Calculated properties

1. KCdSb in P63/mmc: HSE theoretical direct band gap 0.76 eV
2. r-BS: r2SCAN+rVV10 theoretical direct band gap 3.40 eV
3. ScSn3F9 in R-3: r2SCAN+rVV10 theoretical direct band gap 4.31 eV
4. Ba2LaSc2NbO9 in P-3m1: HSE theoretical direct band gap 4.52 eV
5. KZnSb in P63/mmc: HSE theoretical direct band gap 1.25 eV, ρ 3.95 g/cm³, energy relative to the most stable decomposition products -104 meV per atom
6. BiO2 in C2/c: r2SCAN+D3 theoretical direct band gap 1.73 eV [experiment: optical gap = 2.0 eV (at an unstated temperature)]
7. Tl2Sn2S5 in C2/c: HSE theoretical direct band gap 2.20 eV [experiment: band gap = 1.17 eV]
8. Mg4CdS5 in I4/m: HSEsol theoretical direct band gap 3.25 eV, ρ 3.46 g/cm³, energy relative to the most stable decomposition products 32 meV per atom
9. Os2HfSn in Fm-3m: GGA-PBE theoretical direct band gap 0.37 eV
10. Cu2O in Fd-3m: HSE theoretical direct band gap 2.61 eV, ρ 3.15 g/cm³, energy relative to the most stable decomposition products 72 meV per atom [experiment: Cu2O (Pn-3m): band gap = 2.0 eV (0 K), density = 6 g/cm³ (293 to 298 K)]
11. RbK2Au3As2 in R-3m: HSE theoretical direct band gap 1.44 eV
12. Na3SnS3 in R-3: HSE theoretical direct band gap 2.71 eV
13. SrMg2Sb2 in P-3m1: HSE theoretical direct band gap 2.20 eV
14. α-SnSe in Pnma: HSE theoretical direct band gap 1.52 eV [experiment: smallest direct gap = 1.2 eV (orthorhombic, 300 K)]
15. FeIrF6 in R-3: r²SCAN theoretical direct band gap 0.95 eV
16. TlThF5 in Cmcm: HSE theoretical direct band gap 6.31 eV
17. CaMg4ZnP4 in P3m1: HSE theoretical direct band gap 2.19 eV
18. Si3O4BrCl3 in C2: r²SCAN theoretical direct band gap 5.95 eV
19. VSeCl in I41md: r²SCAN theoretical direct band gap 0.10 eV
20. ZrOF in P21/c: HSE theoretical direct band gap 0.76 eV
21. KLi2Cu3N2 in C2: r²SCAN theoretical direct band gap 0.98 eV
22. AuOCl in R-3: HSE theoretical direct band gap 2.55 eV
23. Ra2SrUO6 in I4/m: r²SCAN theoretical direct band gap 2.55 eV
24. LiBe3O3F in R-3m: HSE theoretical direct band gap 9.57 eV
25. CdMnV2O6 in Amm2: r2SCAN+U theoretical direct band gap 2.18 eV
26. BiAlO3 in Cm: HSE theoretical direct band gap 3.67 eV
27. Zn2SnGeN4 in I-42m: HSE theoretical direct band gap 1.76 eV
28. Mn2OF2 in Cc: r2SCAN+U theoretical direct band gap 2.45 eV
29. LiCu3HfS4 in P-43m: HSE theoretical direct band gap 3.26 eV
30. BaSrIrH5 in P-4m2: HSE theoretical direct band gap 1.12 eV
31. Sr2ZrGeO6 in R32: HSE theoretical direct band gap 4.52 eV
32. K3CuS2 in P42/mcm: HSEsol theoretical direct band gap 2.97 eV, ρ 2.32 g/cm³, energy relative to the most stable decomposition products 100 meV per atom